Computed values

## monoclinic Er1 Na1 O2 in C2/c, #15, Na vacancy (VNa), site 4e at 0 0.06 0.25
r2SCAN with HSE06 band edges results
remark: further charges may be stable; 4f levels left out
(0/−) acceptor level above the valence band: 1.06 eV
(0/−) acceptor level below the conduction band: 4.81 eV

## SrTa2O6 in C2/m
PBEsol results
total (electronic + ionic) dielectric constant: 13.0
expt.: SrTa2O6 (phase not stated): static permittivity = 110

## Mg5CdPt4Au2 in I4/mmm, at 15 GPa
LDA results
remark: doubtful
DOS near E$_F$ (about ±0.4 eV): 0.220 states/eV per atom

## RbKMg2BiSb in Aem2
M05-2X results
calculated energy gap: 3.09 eV

## rhombohedral C2 N2 Nb1 Si3 in R3m, #160
PET-OMat-S (machine-learned potential) results
formation enthalpy: -0.06 eV per atom

## cubic Ni1 O6 Ru1 Sr2 in Fm$\bar{3}$m, #225
r2SCAN+U results
free-carrier plasma energy without interband screening: 1.77 eV
lowest plasmon energy ħω_pl: 0.71 eV
energy width of the transparent range above the plasmon: 0.66 eV
solar-weighted absorptance of an optically thick sample: 73 %
visible light transmission (VLT) through a 10 nm film: 43 %
mean interband ε″ (800–2500 nm): 0.83

## crystalline Cr$_3$V/amorphous ZrO$_2$ interface, interfacial oxygen 7 nm⁻²
r2SCAN results
remark: a learned potential made the glass
Φ$_m$,vac (separated metal slab): 5.537 eV
rigid work of separation: 3.457 J m-2

## hexagonal As1 Cu1 Sr1 in P6$_3$/mmc, #194, substitutional Mg impurity at the Cu site (MgCu), in the growth that favours it most
r2SCAN with HSE06 band edges results
E$_{form}$ (E$_F$ at midgap): 1.29 eV

## Mg3NiIn in C2/m
r2SCAN results
principal component of the electric field gradient at the nickel site: 2.39 ×10²¹ V/m²
quadrupole asymmetry parameter for nickel: 0.40
abs(C$_Q$) for Ni: 9.37 MHz
highest-frequency Ni NQR line: 4.81 MHz
principal component of the electric field gradient at the indium site: 19.9 ×10²¹ V/m²
quadrupole asymmetry parameter for indium: 0.34

## CaF2-type platinum dialuminide, -1% uniaxial strain along [111]
BEEF-vdW results
average volume per atom: 17.6 Å3/atom
expt.: unstrained PtAl2 (Fm-3m): volume = 17.20 Å³/atom (diffraction)

## orthorhombic B2 Ba3 in Cmcm, #63
r2SCAN results
average volume per atom: 40.0 Å3/atom

## Pb2CdRuO6 in P21/c
r2SCAN results
formation enthalpy: -1.17 eV per atom